DFT results

When KGeTe3 (P-1) is calculated with DD-r²SCANH, the calculated largest eigenvalue gap in the neighborhood of the Fermi level is 1.323 eV and the calculated occupied-unoccupied gap is 1.323 eV. We ran r2SCAN meta-GGA on Rb₂RuBr₂F₄ (P-1) and found that its calculated energy gap is 0.63 eV. We ran r2SCAN meta-GGA on Zn5Al3 (R-3m) and found that its shear modulus μ is 30.7 GPa, its modulus of elasticity is 82.3 GPa, its Poisson's ratio (μ) is 0.34, its density ρ is 5.60 g cm⁻³, its hydrostatic bulk modulus is 85.2 GPa and its universal elastic anisotropy (AU) is 3.0. When N on the O site neighboring C on the Si site in low quartz (SiO₂) is calculated with r2SCAN meta-GGA, the (0/-) thermodynamic transition level above the valence band edge is 3.03 eV. We ran LAK on GaAl₆Sb₄As₃ (R3m) and found that its calculated Eg (direct) is 0.942 eV. We ran MS2 on the hafnium selenide HfSe₂ (Pa-3) (remark: doubtful: it includes the strain energy of another functional's geometry) and found that its energy relative to the Pnma phase is 110.9 meV/atom. We ran optB88-vdW on Sc substituting for Y in CaY2Pd (P4/mmm) (1 in 16) (remark: doubtful: it includes the strain energy of another functional's geometry) and found that its substitutional energy is 0.17 eV. When Y3Rh4Zn4 (Immm) is calculated with r2SCAN meta-GGA, the resistivity–mean free path product along the worst axis is 31.0 ×10⁻¹⁶ Ω m². We ran DFT (PBEsol) on YMgAl (P63/mmc) and found that its density ρ is 3.40 g cm⁻³, its signed distance to the hull of all other phases (positive above) is 46 meV/atom and its D(EF) is 0.71 per eV per atom. We ran r2SCAN meta-GGA on Cu₄Zn₄Al intermetallic (I4/mmm) and found that its free-carrier plasma energy without interband screening is 8.77 eV, its smallest principal Drude plasma energy ħω_p is 8.57 eV, its position of the lowest plasmon resonance is 12.91 eV, its quasi-static Q_LSPR (−ε1/ε2) at 633 nm is 0.76, its total solar absorptance of an opaque surface is 23 % and its luminous transmittance of a 10 nm thick film is 20 %. When SrZn2Ge2 (I4/mmm) is calculated with r2SCAN meta-GGA, the CIELAB lightness L* is 81, the color coordinate a* is 4, the CIE 1976 b* coordinate is 11 and the chroma in the CIE L*a*b* colour space is 11. When Ca₂Rh₂Ga₃Sn intermetallic (Cm) is calculated with r2SCAN meta-GGA, the DOS(EF) is 0.46 per eV per atom. When Mg₃GaAl intermetallic (Immm) is calculated with r2SCAN meta-GGA, the principal component of the electric field gradient at the gallium site is 6.50 ×10²¹ V/m², the electric field gradient asymmetry η at the gallium nucleus is 0.63, the modulus of the gallium nuclear quadrupole coupling e²Qq/h is 26.9 MHz, the highest nuclear quadrupole resonance frequency of gallium is 14.3 MHz, the principal component of the electric field gradient at the aluminum site is 1.05 ×10²¹ V/m² and the electric field gradient asymmetry η at the aluminum nucleus is 0.36. We ran r²SCAN+rVV10 on W₃Se₂S₄ (P3m1) and found that its conduction-band density-of-states effective mass is 1.7 m_0, its effective DOS Nc (T = 300 K) is 5.6e+19 cm^-3, its energy separation to the next conduction band is 0.01 eV, its effective mass of a hole (m*h) is 0.82 m_0, its m*_DOS,h is 1.3 m_0 and its effective valence band density of states (300 K) is 3.6e+19 cm^-3. When the molybdenum iridium boride Mo₂IrB₂ (Immm) is calculated with r2SCAN meta-GGA, the shortest B–B bond length is 1.79 Å, the shortest Ir–B bond length is 2.19 Å and the shortest Mo–B bond length is 2.34 Å. We ran r²SCAN+rVV10 on C₁₃H₁₀CdFNO₅ (P-1) and found that its principal component of the electric field gradient at the nitrogen site is -6.72 ×10²¹ V/m², its electric field gradient asymmetry η at the nitrogen nucleus is 0.13, its modulus of the nitrogen nuclear quadrupole coupling e²Qq/h is 3.32 MHz, its highest nuclear quadrupole resonance frequency of nitrogen is 2.60 MHz, its principal component of the electric field gradient at the cadmium site is -11.2 ×10²¹ V/m² and its electric field gradient asymmetry η at the cadmium nucleus is 0.21. When the barium cadmium phosphide Ba₂Cd₂P₃ (C2/m) is calculated with r²SCAN+rVV10 shifted to the HSE06 gap, the calculated offset of the absorption onset above the band gap is 0.50 eV, the energy at which direct absorption first reaches 10 per micrometre is 1.97 eV, the 589 nm absorption coefficient due to k-conserving transitions is 11 per μm and the photovoltaic efficiency limit of a 0.5 μm film from direct optical transitions is 20.6 %. We ran r2SCAN meta-GGA on Fr2Rb3AtO6 (C2/m) and found that its principal component of the electric field gradient at the francium site is -35.7 ×10²¹ V/m², its electric field gradient asymmetry η at the francium nucleus is 0.67, its principal component of the electric field gradient at the astatine site is 1.55 ×10²¹ V/m² and its electric field gradient asymmetry η at the astatine nucleus is 0.60. We ran r2SCAN meta-GGA on PdAgAl₂ intermetallic (P4/mmm) and found that its mean net atomic charge of Pd from Bader analysis is -1.76 e, its mean net atomic charge of Ag from Bader analysis is -1.34 e and its mean net atomic charge of Al from Bader analysis is 1.55 e. We ran r²SCAN+U+rVV10 on the silver lead manganese chloride AgPb₂MnCl₈ (P2/m) and found that its modulus of the manganese nuclear quadrupole coupling e²Qq/h is 8.07 MHz and its highest nuclear quadrupole resonance frequency of manganese is 2.21 MHz. When the strontium gallium iodide SrGa₂I₄ (C2/m) is calculated with HSE06 hybrid DFT, the calculated energy gap is 3.03 eV. When interstitial Mg in corundum-type Mg₄Ta₂O₉ is calculated with r²SCAN with HSE06 band edges (remark: further charges may be stable), the zero-phonon line for hole capture in charge state +1 is 5.00 eV, the average phonon energy ⟨ħω⟩ for hole trapping at a defect of charge +1 is 71 meV and the luminescence peak if a centre of charge +1 captures a hole radiatively is 3.68 eV. We ran r2SCAN meta-GGA on TaW₅ intermetallic (Cmmm) (pressure: 1.5 GPa) and found that its lowest optical phonon frequency at Γ (imaginary shown as negative) is 151.1 cm⁻¹. When Mg8AgAl2 (Immm) is calculated with r2SCAN meta-GGA, the ε″ (interband, 0.5 eV) is 90, the ε″ (interband, 0.75 eV) is 44, the ε″ (interband, 1 eV) is 35, the ε″ (interband, 1.25 eV) is 67, the ε″ (interband, 1.5 eV) is 53 and the ε″ (interband, 2 eV) is 27. When the tungsten copper silicide WCuSi (P4/nmm) is calculated with r2SCAN meta-GGA, the signed distance to the hull of all other phases (positive above) is 55 meV/atom and the D(EF) is 0.24 per eV per atom. When the magnesium tantalum nitride MgTa₄N₃ (P6₃/mmc) is calculated with r2SCAN meta-GGA, the shear modulus μ is 109 GPa and the modulus of elasticity is 287 GPa. When NaIBr₂ (P6₃/mmc) is calculated with HSE06 hybrid DFT (remark: without LO-TO splitting), the highest Γ-point phonon frequency is 211 cm⁻¹. When olivine-type CaYbInS₄ (temp. 300 K) is calculated with r²SCAN+rVV10, the κL along a is 2.5 W/(m K), the κ_lat (b axis) is 4.2 W/(m K) and the lattice part of the thermal conductivity along c is 3.7 W/(m K). We ran r2SCAN meta-GGA on the cerium manganese silicide CeMnSi₂ (Cmcm) and found that its average volume per atom is 18.7 Å^3/atom. Experimentally, it has a volume of 18.06 Å³/atom (diffraction). When the scandium oxide Sc₆O (P-31m) is calculated with DFT (PBEsol), the lowest optical phonon frequency at Γ (imaginary shown as negative) is 152.7 cm⁻¹, the phonon-limited basal-plane resistivity at 300 K is 98.78 μΩ·cm, the ρph(300 K) along c is 30.14 μΩ·cm, the λep is 0.442 and the electron mean free path λ (300 K) is 2.191 nm. We ran HSE06+D3(BJ) on the hafnium zirconium titanium selenide HfZrTiSe₆ (P312) and found that its calculated energy gap is 0.37 eV. When the zirconium tantalum carbide Zr₅TaC₆ (C2/m) is calculated with r2SCAN meta-GGA, the ε″ (interband, 0.5 eV) is 5.6, the ε″ (interband, 0.75 eV) is 9.8, the ε″ (interband, 1 eV) is 8.1, the ε″ (interband, 1.25 eV) is 9.0, the ε″ (interband, 1.5 eV) is 12 and the ε″ (interband, 2 eV) is 13.